DFT-r2SCAN predicts that tetragonal Hf$_{2}$Ni$_{2}$Rh$_{4}$B (space group I4/mmm, #139) (remark: metallic, and in good metals electrons carry most of the heat) has a K/G of 2.44, a longitudinal sound velocity of 5.39 km s⁻¹, a transverse acoustic velocity of 2.77 km s⁻¹, a Debye sound velocity v$_{D}$ of 3.10 km s⁻¹, a Debye temperature θ$_{D}$ of 388 K and a minimum phonon thermal conductivity of 1.1 W/m-K. vdW-DF-cx predicts that cubic spinel CdIn$_{2}$O$_{4}$ ((110) plane strained biaxially by +1%) has a volume per atom of 14.4 Å^3/atom. Experimentally, unstrained CdIn2O4 (Fd-3m) has a volume of 13.75 Å³/atom (diffraction). r2SCAN+rVV10 gives a hole trapped by its own lattice distortion in rhombohedral HgCdSeS (space group R3m, #160) (remark: no self-trapped carrier was found) an E$_{trap}$ of 0.00 eV. DFT-r2SCAN predicts that HfTi2NbC4 (space group P2/m) has a Hf-5d N(E$_{F}$) per eV per Hf atom of 0.16, a Ti-3d N(E$_{F}$) per eV per Ti atom of 0.29, a Nb-4d N(E$_{F}$) per eV per Nb atom of 0.33 and a C-2p N(E$_{F}$) per eV per C atom of 0.14. r2SCAN + spin-orbit coupling gives electron carriers in tetragonal Pt$_{5}$TlAs (space group P4/mmm, #123) (remark: The undoped crystal's own electrons and holes change the coefficient by 10 μV/K or more up to 10²¹ per cm³ at 300 K, up to 10²¹ at 600 K and up to 10²¹ at 900 K, and the second set's often at heavier doping and lower temperature too. Those values hang on the overlap, and on giving electrons and holes the same relaxation time. r2SCAN can close a real gap. HSE06 gives these bands no gap) a Seebeck coefficient (1e+18 cm⁻³ doping, 900 K) of -8 μV/K, a Seebeck coefficient (1e+19 cm⁻³ doping, 900 K) of -8 μV/K, a Seebeck coefficient (1e+20 cm⁻³ doping, 900 K) of -9 μV/K and a Seebeck coefficient (1e+21 cm⁻³ doping, 900 K) of -21 μV/K. r2SCAN+rVV10 gives monoclinic C$_{17}$H$_{16}$O (space group P2$_{1}$, #4) a DOS effective mass m$_{d}$* of the conduction band of 3.0 mₑ, a CB effective density of states at 300 K of 1.3e+20 cm^-3, a CB1–CB2 separation of 0.09 eV, a hole effective mass of 21 mₑ, a m$_{dh}$* of 12 mₑ and an effective density of states for holes at T = 300 K of 1e+21 cm^-3. DFT-HSE06 gives t-Te a calculated minimum direct band gap of 0.64 eV, a calculated energy gap including spin-orbit interaction of 0.38 eV and a calculated smallest direct gap including spin–orbit coupling (SOC) of 0.38 eV. As measured, it has a band gap of 0.32 eV (trigonal, quoted from earlier literature) and a band gap of 0.33 eV. r2SCAN+rVV10 gives tetragonal SrThP$_{2}$S$_{8}$ (space group P4$_{2}$/mbc, #135) an avg. on-site spring constant k of Sr of 63 N/m, an avg. on-site spring constant k of Th of 180 N/m, an avg. on-site spring constant k of P of 385 N/m and an avg. on-site spring constant k of S of 151 N/m. the study of a defect (r2SCAN, against HSE06's band edges, with one trapped carrier's self-interaction removed) predicts that a $\mathrm{Si_{P}}$ center in monoclinic AgMoO$_{2}$(PO$_{4}$) (space group P2$_{1}$/c, #14) has a defect formation energy E$_{f}$ (E$_{F}$ at midgap, most favorable chemical potentials) of 1.28 eV. DFT-r2SCAN predicts that Ba2P2O7 (space group Amm2) has a calculated density of 4.12 g cm⁻³. As measured, Ba2P2O7 (phase not stated) has a density of 3.9 g/cm³ (293 K). DFT-r2SCAN gives RbK₂BN₂ (space group I4/mmm, No. 139) a volume per atom of 20.3 Å^3/atom. AM05 predicts that trigonal Ga$_{2}$Al$_{2}$N$_{3}$P (space group P3m1, #156) (ε_[1$\bar{1}$00] = +0.8%, uniaxial) has a density of states within about 0.2 eV of the Fermi energy of 0.076 states/eV per atom. DFT-r2SCAN gives orthorhombic La$_{2}$MnRu$_{2}$ (space group Immm, #71) a Mn quadrupolar coupling constant C$_{Q}$ (absolute value) of 75.4 MHz, a highest-frequency Mn NQR line of 21.9 MHz, an EFG tensor eigenvalue V$_{zz}$ for Ru of -11.2 ×10²¹ V/m², a (V$_{xx}$ − V$_{yy}$)/V$_{zz}$ at the Ru site of 0.48, a Ru quadrupolar coupling constant C$_{Q}$ (absolute value) of 125 MHz and a highest-frequency Ru NQR line of 36.0 MHz. r2SCAN with HSE06 band edges predicts that F on S's site in Bi3In5S12 (space group C2/m) (site 4i at 0.19 0 0.35) has an ε(+/0) − E$_{v}$ of 2.09 eV and an E$_{c}$ − ε(+/0) of 0.01 eV. r2SCAN shifted to the HSE06 gap + spin-orbit coupling predicts that CsBiIn2Cl6 (space group R3) has a refractive index in the long-wavelength limit of 2.00, an optical dielectric constant of 4.01, a n at 589 nm of 2.11, a static electronic birefringence of 0.011, a birefringence at 589 nm of 0.016 and a ν$_{d}$ of 10. r2SCAN+U+rVV10 predicts that Rb3TlV2Cl9 (space group C2/m) has a conduction-band effective mass at 19° from [101] of 16 mₑ.